DFT results

At the r2SCAN+U level, Fe2BP3O12 (P63/m) shows a r.m.s. amplitude of thermal vibration of Fe along the c-axis at T = 298 K of 0.069 Å, a Fe RMS displacement ⊥ c at 298 K of 0.079 Å, a r.m.s. amplitude of thermal vibration of B along the c-axis at T = 298 K of 0.089 Å, a B RMS displacement ⊥ c at 298 K of 0.068 Å, a r.m.s. amplitude of thermal vibration of P along the c-axis at T = 298 K of 0.077 Å and a P RMS displacement ⊥ c at 298 K of 0.063 Å.

At the DFT (r2SCAN) level, LiTl3Zr2S6 (C2/m) shows an electron occupation of the 6s subshell per thallium atom of 1.8, a centre of gravity of the occupied Tl 6s states with respect to the top of the valence band of -4.87 eV, an electron occupation of the 6p subshell per thallium atom of 0.9, an electron occupation of the 4d subshell per zirconium atom of 2.6, an electron occupation of the 3p subshell per sulfur atom of 4.7 and a centre of gravity of the occupied S 3p states with respect to the top of the valence band of -2.79 eV.

According to r2SCAN+rVV10, Th2Ga2Te (R-3m) has a R(450 nm) of 42 %, a R(550 nm) of 44 %, a R(633 nm) of 48 % and a R(650 nm) of 50 %.

At the DFT (r2SCAN) level, Sc6IrSb2 (P-62m) shows a bulk modulus B_0 of 83 GPa.

At the a hydrogen-like model (on r2SCAN's band mass) level, fluorine at the oxygen position in Cd3(BO3)2 (P-1) (remark: a hydrogen-like estimate) shows an ionisation energy of the defect's deepest level with respect to the nearer band edge (HSE06) of 0.06 eV and a HSE06 dopant donor ionization energy E_C − E_D of 0.06 eV.

According to DFT (r2SCAN), Sc6NiRu (I4/mmm) has a V_zz(Ni) of -0.39 ×10²¹ V/m², an electric field gradient asymmetry η at the nickel nucleus of 0.00, a size of the Ni NMR quadrupolar coupling C_Q of 1.54 MHz, a highest NQR transition frequency for Ni of 0.768 MHz, a V_zz(Ru) of -2.20 ×10²¹ V/m² and an electric field gradient asymmetry η at the ruthenium nucleus of 0.00.

At the DFT (r2SCAN) level, GdZnPO (R-3m) (at 600 K) shows a median MFP of heat-carrying phonons of 31 nm, a median heat-carrier speed of 2.6 km/s and a median phonon scattering time for heat-carrying modes of 13 ps.

At the DFT (r2SCAN) level, cubic BAs (shear strain of +1.8% between the [110] and [001] directions) shows an energy difference ΔE with respect to the unstrained lattice of 2.182 meV atom⁻¹ and a τ of 2.832 GPa.

According to r2SCAN+rVV10, FrAmTe4 (P4/nbm) has a heat of formation of -0.99 eV/atom.

According to DFT (r2SCAN), AlAsO4 (P6222) has a net magnetization of 0.00 μB per atom.

According to GAM, phosphorus at the zinc position in cubic ZnTe (1/16 substitution) (remark: doubtful: the cell's symmetry or starting geometry may have kept it from a lower structure) has a ΔE_sub of 3.18 eV.

According to r2SCAN+rVV10, Tl2TcI2Cl4 (C2/m) has a m_h at 9° to [001] of 1.1 m_e, a m_h* along b of 3.1 m_e and an effective hole mass along a direction tilted 9° from the normal to the b–c plane of 5.0 m_e.

According to r2SCAN+rVV10, BiPS4 (Ibca) has a ρ of 4.27 g/cm^3, a formation energy ΔE_cp relative to the most competing phases of -29 meV atom⁻¹ and an atomization energy per atom of 3.45 eV/atom. Experiment gives BiPS4 (Ibca) a density of 4.18 g/cm³ (single crystal, directly measured density).

At the DFT (r2SCAN) level, Sc4FeGa3 (P4/mmm) shows a local magnetic moment on Fe of 2.28 Bohr magnetons.

According to DFT (r2SCAN), the (100) surface plane of tetragonal perovskite SrZrO3 has a specific surface energy of 1.29 J m-2.

According to DFT (r2SCAN), α-quartz-type GaAsO4 (P3121) has a C33 of 97.6 GPa, a C44 of 29.5 GPa and a C66 of 16.8 GPa. Measurements on it find a C33 of 103.5 GPa (single crystal, Brillouin spectroscopy), a C44 of 30.7 GPa (single crystal, Brillouin spectroscopy) and a C66 of 19.2 GPa (experiment quoted from Cambon et al.).

According to DFT (r2SCAN), Ti3Mo3Ga2 (Pmm2) has a density of states at the Fermi level of 1.17 per eV per atom.

At the DFT (r2SCAN) level, HoPd2Si (Pnma) shows an elastic constant C44 of 46.2 GPa, an elastic constant C55 of 65.8 GPa and an elastic constant C66 of 55.0 GPa.

According to DFT (r2SCAN), the InGaAs2(001)–Pd2Ge interface has an energy per unit interface area of 0.966 J m-2.

According to DFT-PBEsol, InGaZnO4 (R3m) has an average electron effective mass of 0.19 m_e. When InGaZnO4 (amorphous) is measured, the electron mass is 0.34 m_e.

At the DFT (r2SCAN) level, a neutral vacancy on the carbon sublattice in antifluorite Mg2C (C-rich chemical potentials) shows an E_f of 2.07 eV.

At the r2SCANh, Reuss's bound, as under hydrostatic pressure level, paraguanajuatite (Bi2Se3) shows a bulk modulus B_0 of 20 GPa. When Bi2Se3 (R-3m) is measured, the bulk modulus is 53 GPa (rhombohedral tetradymite, 300 K, high-pressure powder XRD).

At the DFT (r2SCAN) level, Y3Ag4Ge4 (Immm) shows an elastic constant C11 of 165 GPa, an elastic constant C12 of 68.3 GPa, an elastic constant C13 of 53.0 GPa, an elastic constant C22 of 147 GPa, an elastic constant C23 of 61.1 GPa and an elastic constant C33 of 173 GPa.

At the hybrid DFT (HSE06) level, Tl2CaGeCl6 (R-3) shows a calculated smallest valence-to-conduction band separation at the same k-point of 4.37 eV, a calculated electronic band gap E_g with SOC included of 4.19 eV and a calculated minimum vertical band gap in the presence of SOC of 4.19 eV.